{"compound": "SrMoGeO5", "space_group": "C2/c", "system": "neutral Ge vacancy, 32-atom cell", "method": "hybrid DFT (HSE06)", "theoretical largest spacing between adjacent energy levels near the Fermi level [eV]": 1.978, "theoretical energy gap between occupied and unoccupied states [eV]": 0.721, "highest spin magnetic moment among all atomic sites [μB]": 0.792}
{"compound": "BaSi2-type strontium digermanide", "system": "substitutional Ca impurity at the Sr site (CaSr) (9-fold site), site fraction 1/8", "method": "hybrid DFT (HSE06)", "theoretical largest spacing between adjacent energy levels near the Fermi level [eV]": 0.728, "theoretical energy gap between occupied and unoccupied states [eV]": 0.728}
{"compound": "dicalcium stannate (Ca₂SnO₄)", "space_group": "Pbam", "method": "HSE06+SOC", "theoretical largest spacing between adjacent energy levels near the Fermi level [eV]": 4.570, "theoretical energy gap between occupied and unoccupied states [eV]": 4.570, "measured": "band gap 5.05 eV"}
{"compound": "NaHf₂VF₁₁", "space_group": "C2/m", "system": "neutral F monovacancy (v(F)) (site 1 of 5), 30 atoms per supercell", "method": "hybrid DFT (HSE06)", "theoretical largest spacing between adjacent energy levels near the Fermi level [eV]": 5.303, "theoretical energy gap between occupied and unoccupied states [eV]": 2.067, "net magnetic moment of the simulation cell (spin only) [μB]": 7, "highest spin magnetic moment among all atomic sites [μB]": 2.457}
{"compound": "tetragonal germanium disulphide", "space_group": "I4̄2d", "system": "neutral interstitial H atom (Hᵢ), 30 atoms per supercell", "method": "GW (G0W0@r2SCAN)", "theoretical largest spacing between adjacent energy levels near the Fermi level [eV]": 2.040, "measured": "undoped GeS2 (phase not stated): band gap 3.4 eV"}
{"compound": "ordered K₀.₅Na₀.₅PbBr₃", "space_group": "R3", "system": "substitutional Al impurity at the Pb site (AlPb) (site 1 of 2), site fraction 1/6", "method": "DFT (PBEsol)", "remark": "doubtful: the moment doesn't fit the electron count, so bands are partly filled on this k-mesh", "theoretical largest spacing between adjacent energy levels near the Fermi level [eV]": 1.967, "theoretical energy gap between occupied and unoccupied states [eV]": 0.000}
{"compound": "Ca₆TiO₈", "space_group": "Fm3̄m", "method": "hybrid DFT (HSE06)", "theoretical largest spacing between adjacent energy levels near the Fermi level [eV]": 5.189, "theoretical energy gap between occupied and unoccupied states [eV]": 5.189}
{"compound": "Pb₇S₃Se₄", "space_group": "Cm", "system": "neutral Pb self-interstitial (Pbᵢ), 42 atoms per supercell", "method": "hybrid DFT (HSE06)", "theoretical largest spacing between adjacent energy levels near the Fermi level [eV]": 0.351, "theoretical energy gap between occupied and unoccupied states [eV]": 0.132}
{"compound": "alpha-molybdic anhydride", "system": "substitutional As impurity at the Mo site (AsMo), As doping level: 25%", "method": "DD-PBE0", "theoretical largest spacing between adjacent energy levels near the Fermi level [eV]": 1.994, "theoretical energy gap between occupied and unoccupied states [eV]": 1.994, "net magnetic moment of the simulation cell (spin only) [μB]": 1, "highest spin magnetic moment among all atomic sites [μB]": 0.665, "measured": "undoped MoO3 (orthorhombic alpha-MoO3, Pnma): band gap 3.2 eV"}
{"compound": "RbAgH₂Br₄", "space_group": "I222", "system": "substitutional Cl impurity at the Br site (ClBr), site fraction 1/16", "method": "ωB97X", "theoretical largest spacing between adjacent energy levels near the Fermi level [eV]": 8.643, "theoretical energy gap between occupied and unoccupied states [eV]": 8.643}
{"compound": "ordered In₀.₅Al₀.₅N", "space_group": "P3m1", "system": "neutral Al on the In site (AlIn), 36 atoms per supercell", "method": "DFT (r2SCAN)", "theoretical largest spacing between adjacent energy levels near the Fermi level [eV]": 1.558, "theoretical energy gap between occupied and unoccupied states [eV]": 1.558, "measured": "In0.5Al0.5N (alloy, wurtzite, P63mc): optical gap 2.56 eV (film, sputtered on sapphire, degenerate n-type 10^20-10^21 cm-3, Burstein-Moss shifted)"}
{"compound": "ordered Sc₀.₅In₀.₂₅Al₀.₂₅N", "space_group": "P4mm", "method": "DD-RSH-CAM", "theoretical largest spacing between adjacent energy levels near the Fermi level [eV]": 1.588, "theoretical energy gap between occupied and unoccupied states [eV]": 1.588}
{"compound": "K3YCl6", "space_group": "R-3", "system": "neutral Cl interstitial, 30-atom cell", "method": "PBEsol0", "theoretical largest spacing between adjacent energy levels near the Fermi level [eV]": 4.260, "theoretical energy gap between occupied and unoccupied states [eV]": 2.696, "net magnetic moment of the simulation cell (spin only) [μB]": 1, "highest spin magnetic moment among all atomic sites [μB]": 0.443}
{"compound": "SrAuBiSe₃", "space_group": "P2₁/m", "system": "neutral Se monovacancy (VSe) (next to 2 Au), 24 atoms per supercell", "method": "HISS", "theoretical largest spacing between adjacent energy levels near the Fermi level [eV]": 1.162, "theoretical energy gap between occupied and unoccupied states [eV]": 1.162}
{"compound": "Rb2ZrCl4Br2", "space_group": "I4/m", "system": "Ta substituting for Zr, 1 in 4", "method": "SCAN0", "remark": "doubtful", "theoretical largest spacing between adjacent energy levels near the Fermi level [eV]": 2.700, "measured": "undoped Rb2ZrCl4Br2 (alloy, Fm-3m): optical gap 3.78 eV (optical band gap)"}
{"compound": "CaWO4", "space_group": "I41/amd", "system": "Ta substituting for W, 1 in 6", "method": "CAM-B3LYP", "theoretical largest spacing between adjacent energy levels near the Fermi level [eV]": 5.388, "theoretical energy gap between occupied and unoccupied states [eV]": 3.426, "net magnetic moment of the simulation cell (spin only) [μB]": 1, "highest spin magnetic moment among all atomic sites [μB]": 0.261}
{"compound": "CsAgSnCl₆", "space_group": "P312", "system": "neutral interstitial Cu atom (Cuᵢ), 27 atoms per supercell", "method": "hybrid DFT (HSE06)", "theoretical largest spacing between adjacent energy levels near the Fermi level [eV]": 1.466, "theoretical energy gap between occupied and unoccupied states [eV]": 1.258, "net magnetic moment of the simulation cell (spin only) [μB]": 1, "highest spin magnetic moment among all atomic sites [μB]": 0.273}
{"compound": "Pb₅SnSSe₅", "space_group": "P1", "system": "neutral Se monovacancy (VSe) (site 2 of 5), 36 atoms per supercell", "method": "hybrid DFT (HSE06)", "remark": "doubtful: the cells may differ in a second way, such as a distortion that only some of them made, so their differences needn't come from the stated change", "theoretical largest spacing between adjacent energy levels near the Fermi level [eV]": 0.644, "theoretical energy gap between occupied and unoccupied states [eV]": 0.644}
{"compound": "ordered BeS₀.₅Se₀.₅", "space_group": "I4̄2d", "system": "substitutional Br impurity at the S site (BrS), site fraction 1/8", "method": "r2SCAN+rVV10", "theoretical largest spacing between adjacent energy levels near the Fermi level [eV]": 2.854, "theoretical energy gap between occupied and unoccupied states [eV]": 0.000}
{"compound": "Be₂PN₃", "space_group": "Cmc2₁", "method": "HSE03", "theoretical largest spacing between adjacent energy levels near the Fermi level [eV]": 6.087, "theoretical energy gap between occupied and unoccupied states [eV]": 6.087}
{"compound": "bismuth orthoniobate (BiNbO₄)", "space_group": "P1̄", "method": "DFT (LDA)", "theoretical largest spacing between adjacent energy levels near the Fermi level [eV]": 2.476, "theoretical energy gap between occupied and unoccupied states [eV]": 2.476, "measured": "optical gap 3.36 eV (at an unstated temperature, by diffuse reflectance, on a polycrystal)"}